DFT results

[r²SCAN] Ca5Ga2As6 [Pbam]: cell volume per atom = 23.9 Å³/atom [experiment: volume 23.90 Å³/atom (diffraction)]
[SOGGA] SO2 [Fdd2]: cell volume per atom = 20.6 Å³/atom [experiment: SO2 (Aea2): volume 18.45 Å³/atom (143 K, diffraction)]
[PET-OMat-S (machine-learned potential)] Mg2NiGa3 [Pmm2]: cell volume per atom = 17.1 Å³/atom
[r²SCAN] In3TlAl2Sb6 [Pmm2, no. 25]: cell volume per atom = 33.5 Å³/atom